Calculated properties

rock-salt CaTe in Fm-3m, at 1.5 GPa / rev-vdW-DF2 / effective mass of electrons 0.34 m₀
RbBePO4 in P63 / r2SCAN+rVV10 / computed lowest direct bandgap 6.14 eV
U2IrC2 in I4/mmm / r²SCAN / mean atomic volume 15.3 Å3/atom; vs observed: volume 15.12 Å³/atom (diffraction)
B2NAs in P-4m2 / PBEsol (remark: without LO-TO splitting) / ω_max(Γ) 837 cm-1
FeCoAl in Cmmm / r²SCAN / formation energy from the elements -0.30 eV atom⁻¹
Sc2NiPt in Fm-3m / r²SCAN / density 8.53 g/cc / formation energy with respect to competing phases 0 meV atom⁻¹ / cohesive energy E_c 5.50 eV atom⁻¹ / D(E_F) 0.61 per eV per atom
BaPt5 in P6/mmm / r²SCAN / integrated solar absorptance A_sol of an optically flat surface 35 % / −ε_1/ε_2 at 250 nm 0.12 / reflectance (250 nm) 38 % / visible light transmission (VLT) at 10 nm film thickness 19 % / polarised reflectance contrast ΔR at 250 nm 2 points / median-to-maximum ratio of the plasma frequencies along the three principal axes 0.80
cubic diamond (C) / r²SCAN / directionally averaged hole effective mass (harmonic mean) 0.321 m₀; vs observed: hole mass 1.1 m_e (diamond, single crystal, effective mass from Hall data, natural p-type, Hall measurements)
CsCrBr2Cl in Cc, transition: Néel / r2SCAN+rVV10 fit to orders, Monte Carlo / antiferromagnetic ordering temperature T_N by total-energy mapping 233 K
B2 MgY in Pm-3m, +2.4% uniaxial strain along [110] / CHGNet 0.3.0 (machine-learned potential) / strain energy E_s 1.267 meV atom⁻¹ / uniaxial stress σ (positive in tension) 0.632 GPa
BiCl3 in R-3c / r²SCAN / mean atomic volume 29.7 Å3/atom; vs observed: BiCl3 (Pna21): volume 27.58 Å³/atom (diffraction)
NaAgMgTe2 in P3m1, temperature: 300 / Boltzmann equation in PET-MAD, on a structure that the potential relaxed and DFT didn't / mean lattice thermal conductivity κ_L at 300 K (BTE, machine learning potential) 1.11 W/(m K) / κ_L along the highest-κ_L direction (BTE, MLIP, 300 K) 1.39 W/(m K) / smallest principal value of the MLIP-based BTE lattice thermal conductivity tensor at 300 K 0.57 W/(m K) / ratio of κ_L along the most conductive direction to that along the least conductive at 300 K (Boltzmann transport, ML interatomic potential) 2.42 / orientation-averaged phonon thermal conductivity at 300 K excluding phonon-isotope scattering (BTE with MLIP force constants) 1.13 W/(m K) / average phonon linewidth as a percentage of frequency at 300 K from a BTE calculation with a machine learning potential (MLP) 5.5 %